Simulation summary

Y2Fe3Ga9 [Cmcm, #63]; r2SCAN; theoretical band gap 0.00 eV
AlAsGeSe [P3m1, #156]; MACE-MPA-0+D3(BJ) (machine-learned potential); lowest optical phonon at the zone centre (negative if imaginary) 52.03 cm⁻¹
YLuSc2InN5 [C2]; MACE-MPA-0 (machine-learned potential); bulk modulus 181 GPa
C5H6ClCrNO3 [Cc, #9]; r²SCAN+rVV10; electron mass (along b) 22 m_e; electron mass (at 8° from a) 29 m_e
Ba3SnP3 [P21/c, #14]; r²SCAN+rVV10; elastic constant (C46) 1.2 GPa
BaB4O7 [Pmn21, #31]; G₀W₀@r²SCAN; least direct gap by G0W0 from r2SCAN 10.54 eV; excess of the least direct gap over the band gap by G0W0 from r2SCAN 0.41 eV
LiTiPtAl [P4/nmm]; PBEsol; theoretical band gap 0.00 eV
Mn4Fe2P3 [Amm2]; r²SCAN with spin–orbit coupling; spin magnetisation 1.22 T
Cu2MnSnTe4 [I-42m]; r²SCAN+rVV10; energy above hull 23 meV/atom; cohesive energy 3.40 eV/atom; density 5.83 g/cm³; formation energy with spin-orbit coupling -0.238 eV/atom
Zr2NiAs [P21/m, #11]; r2SCAN; states at the Fermi level 0.62 per eV per atom
Ca2YCu2Al7 [R-3m, #166]; r2SCAN; permittivity at 633 nm (ε1) -1.8; permittivity at 633 nm (ε2) 25
HoPt7Ge2 [I4/mmm], (116) surface; r2SCAN; surface energy 1.48 J/m²
Y4Ru4Ga [C2/m, #12]; r2SCAN; bulk modulus 99 GPa
demicheleite-(Br) (BiSBr); RPBE (remark: it relaxed far from the starting structure); theoretical least direct gap 2.19 eV; vs measured: BiSBr (Pnma): smallest direct gap = 2.03 eV (film, photothermal deflection spectroscopy)
BaZnCoF6 [C2/c, #15]; HSE06; theoretical band gap 5.03 eV
Ba10N4SeS3 [P1, #1]; GW (G₀W₀@r²SCAN); theoretical band gap 1.08 eV
MoRuNi2 [I4/mmm, #139]; PBEsol; formation energy -0.01 eV per atom
CdTe(110)/RbI(110) junction; r²SCAN+rVV10 with HSE06 band edges; valence offset (film less substrate) 1.15 eV; conduction offset (film less substrate) -2.17 eV
Na6TeO6 [R-3]; r2SCAN; electron mass (in the ab plane) 0.45 m_e; electron mass (along c) 0.38 m_e
MgCdZn2Te4 [I-42m, #121]; PBEsol; theoretical band gap 1.24 eV
TiNbSi2P2 [P4mm, #99]; r2SCAN; theoretical band gap 0.00 eV
KHg2VBr8 [P-1, #2]; r²SCAN+rVV10; energy above hull 37 meV/atom; cohesive energy 2.56 eV/atom; density 5.10 g/cm³; formation energy with spin-orbit coupling -0.955 eV/atom
Mg2NiCu3 [R-3m, #166]; r2SCAN; volume 13.7 Å³ per atom
4H-SiC [P63mc], Cu on C's site, site 2a at 0 0 0.19; HSE06 (remark: further charges may be stable); zero phonon line (hole capture at charge 0) 1.82 eV; relaxation energy (hole capture at charge 0) 0.46 eV; mean phonon energy (hole capture at charge 0) 69 meV; lower bound on the Huang Rhys factor (hole capture at charge 0) 6.7; classical barrier to nonradiative capture (hole capture at charge 0) 0.99 eV; emission peak if radiative (hole capture at charge 0) 1.35 eV